Computed values

[HSEsol] MAX-phase Mo2GaC: theoretical bandgap = 0.00 eV [experimental value: band gap = 0 eV (a metal, no gap)]